orthorhombic Al9 Pt2 Y3 (space group Immm, #71) / r²SCAN / elastic constant (C44) 73.8 GPa / elastic constant (C55) 91.6 GPa / elastic constant (C66) 56.8 GPa
monoclinic As3 O9 Y1 (space group Cc, #9) / r²SCAN / elastic constant (C46) 2.7 GPa
monoclinic O7 Si2 Sr1 Zr1 (space group P21/c, #14) / r²SCAN / elastic constant (C46) -11.1 GPa
rhombohedral Be2 O4 Si1 (space group R-3, #148) / r²SCAN / elastic constant (C11) 334 GPa / elastic constant (C12) 141 GPa / elastic constant (C13) 91.0 GPa / elastic constant (C33) 403 GPa / elastic constant (C44) 91.6 GPa / elastic constant (C14) 0.3 GPa [lab value: C11 341.9 GPa (phenacite, single crystal, 298 K), C12 148 GPa, C13 136 GPa, C33 391 GPa, C44 91.4 GPa]
hexagonal As2 Ni1 Zr2 (space group P63/mmc, #194) / r²SCAN / elastic constant (C11) 261 GPa / elastic constant (C12) 117 GPa / elastic constant (C13) 107 GPa / elastic constant (C33) 173 GPa / elastic constant (C44) 93.2 GPa
monoclinic Ag4 Ca3 Si2 (space group C2/m, #12) / r²SCAN / elastic constant (C46) 3.0 GPa
triclinic In2 S3 Si1 (space group P-1, #2) / r2SCAN+rVV10 / elastic constant (C24) -4.8 GPa / elastic constant (C25) 1.6 GPa / elastic constant (C26) -4.4 GPa / elastic constant (C34) 2.1 GPa / elastic constant (C35) 0.8 GPa / elastic constant (C36) 3.2 GPa
monoclinic Fe1 Ru1 Sb4 (space group P2/m, #10) / r²SCAN / elastic constant (C46) -1.7 GPa
CaZn2F6 (space group P-31m) / r²SCAN / elastic constant (C11) 135 GPa / elastic constant (C12) 74.0 GPa / elastic constant (C13) 67.1 GPa / elastic constant (C33) 91.7 GPa / elastic constant (C44) 44.7 GPa / elastic constant (C15) 11.1 GPa
BaSr3Ag2 (space group C2/m) / r²SCAN / elastic constant (C11) 27.1 GPa / elastic constant (C12) 12.9 GPa / elastic constant (C13) 8.7 GPa / elastic constant (C22) 31.2 GPa / elastic constant (C23) 13.8 GPa / elastic constant (C33) 28.4 GPa
triclinic Co1 Se6 Ta2 (space group P-1, #2) / r2SCAN+rVV10 / elastic constant (C44) 13.0 GPa / elastic constant (C55) 20.0 GPa / elastic constant (C66) 8.4 GPa / elastic constant (C14) 2.5 GPa / elastic constant (C15) 4.0 GPa / elastic constant (C16) 0.6 GPa
monoclinic Mo1 O9 P3 (space group Cc, #9) / r2SCAN+U / elastic constant (C44) 38.8 GPa / elastic constant (C55) 36.6 GPa / elastic constant (C66) 47.6 GPa / elastic constant (C15) -15.5 GPa / elastic constant (C25) 4.5 GPa / elastic constant (C35) 3.1 GPa
orthorhombic B1 La3 N2 O3 (space group Pnma, #62) / r²SCAN / elastic constant (C11) 198 GPa / elastic constant (C12) 93.3 GPa / elastic constant (C13) 108 GPa / elastic constant (C22) 222 GPa / elastic constant (C23) 80.9 GPa / elastic constant (C33) 213 GPa
monoclinic Cr2 K2 Mn1 S6 (space group C2/m, #12) / r²SCAN / elastic constant (C46) 9.0 GPa
orthorhombic Ba2 F8 Hf1 (space group Pnma, #62) / r²SCAN / elastic constant (C11) 68.0 GPa / elastic constant (C12) 29.5 GPa / elastic constant (C13) 36.6 GPa / elastic constant (C22) 97.4 GPa / elastic constant (C23) 55.2 GPa / elastic constant (C33) 134 GPa
Ca2IrSi (space group R3m) / r2SCAN+rVV10 / elastic constant (C11) 101 GPa / elastic constant (C12) 54.4 GPa / elastic constant (C13) 15.6 GPa / elastic constant (C33) 42.4 GPa / elastic constant (C44) 6.2 GPa / elastic constant (C14) 3.0 GPa
monoclinic Co2 O3 Te1 (space group C2/c, #15) / r2SCAN+U / elastic constant (C46) -12.3 GPa
tetragonal Al1 N1 Ni1 O1 (space group P4/nmm, #129) / r²SCAN / elastic constant (C11) 395 GPa / elastic constant (C12) 222 GPa / elastic constant (C13) 125 GPa / elastic constant (C33) 176 GPa / elastic constant (C44) 34.1 GPa / elastic constant (C66) 155 GPa
hexagonal Ca6 In1 N5 (space group P63/mcm, #193) / r²SCAN (remark: elastically unstable) / elastic constant (C11) 113 GPa / elastic constant (C12) 74.5 GPa / elastic constant (C13) 22.7 GPa / elastic constant (C33) 148 GPa / elastic constant (C44) -16.3 GPa
Hf3Pd (space group P4/mmm) / r²SCAN / elastic constant (C11) 213 GPa / elastic constant (C12) 70.0 GPa / elastic constant (C13) 115 GPa / elastic constant (C33) 140 GPa / elastic constant (C44) 79.1 GPa / elastic constant (C66) 50.4 GPa
monoclinic Al2 Ga1 N3 (space group Cc, #9) / r²SCAN / elastic constant (C11) 412 GPa / elastic constant (C12) 121 GPa / elastic constant (C13) 83.9 GPa / elastic constant (C22) 412 GPa / elastic constant (C23) 84.2 GPa / elastic constant (C33) 450 GPa
LaAgSnTe3 (space group P21/m) / r2SCAN+rVV10 / elastic constant (C44) 16.2 GPa / elastic constant (C55) 15.8 GPa / elastic constant (C66) 42.0 GPa / elastic constant (C15) -6.6 GPa / elastic constant (C25) -2.3 GPa / elastic constant (C35) -10.4 GPa
monoclinic C9 Ti10 (space group C2/c, #15) / r²SCAN / elastic constant (C11) 470 GPa / elastic constant (C12) 115 GPa / elastic constant (C13) 117 GPa / elastic constant (C22) 476 GPa / elastic constant (C23) 111 GPa / elastic constant (C33) 477 GPa
TaWB (space group Cmcm) / r²SCAN / elastic constant (C44) 176 GPa / elastic constant (C55) 224 GPa / elastic constant (C66) 199 GPa
Ca2PdNbO6 (space group P21/m) / r²SCAN / elastic constant (C46) 1.6 GPa
C5H6N4O (space group P21) / r2SCAN+rVV10 / elastic constant (C44) 13.5 GPa / elastic constant (C55) 7.1 GPa / elastic constant (C66) 6.8 GPa / elastic constant (C15) 0.9 GPa / elastic constant (C25) 1.6 GPa / elastic constant (C35) 0.1 GPa
monoclinic Cu10 S13 Te4 (space group Cm, #8) / r²SCAN / elastic constant (C11) 82.6 GPa / elastic constant (C12) 37.4 GPa / elastic constant (C13) 35.2 GPa / elastic constant (C22) 78.1 GPa / elastic constant (C23) 17.0 GPa / elastic constant (C33) 68.6 GPa
orthorhombic N4 Sr3 W1 (space group Pmn21, #31) / r²SCAN / elastic constant (C11) 113 GPa / elastic constant (C12) 83.4 GPa / elastic constant (C13) 64.5 GPa / elastic constant (C22) 118 GPa / elastic constant (C23) 62.9 GPa / elastic constant (C33) 78.5 GPa
hexagonal Hg1 Rb6 Se4 (space group P63mc, #186) / r2SCAN+rVV10 / elastic constant (C11) 36.1 GPa / elastic constant (C12) 16.7 GPa / elastic constant (C13) 14.9 GPa / elastic constant (C33) 20.1 GPa / elastic constant (C44) 9.4 GPa
trigonal Hf1 La1 O6 Ta1 (space group P-31c, #163) / r²SCAN / elastic constant (C11) 283 GPa / elastic constant (C12) 142 GPa / elastic constant (C13) 95.5 GPa / elastic constant (C33) 153 GPa / elastic constant (C44) 55.9 GPa / elastic constant (C15) 21.1 GPa
tetragonal Ga4 La2 Ni3 Ru1 (space group P-4m2, #115) / r²SCAN / elastic constant (C11) 170 GPa / elastic constant (C12) 77.0 GPa / elastic constant (C13) 89.0 GPa / elastic constant (C33) 153 GPa / elastic constant (C44) 42.0 GPa / elastic constant (C66) 32.3 GPa
triclinic C9H24Cl2N2O (space group P-1, #2) / r2SCAN+rVV10 / elastic constant (C45) -0.5 GPa / elastic constant (C46) 0.0 GPa / elastic constant (C56) -0.6 GPa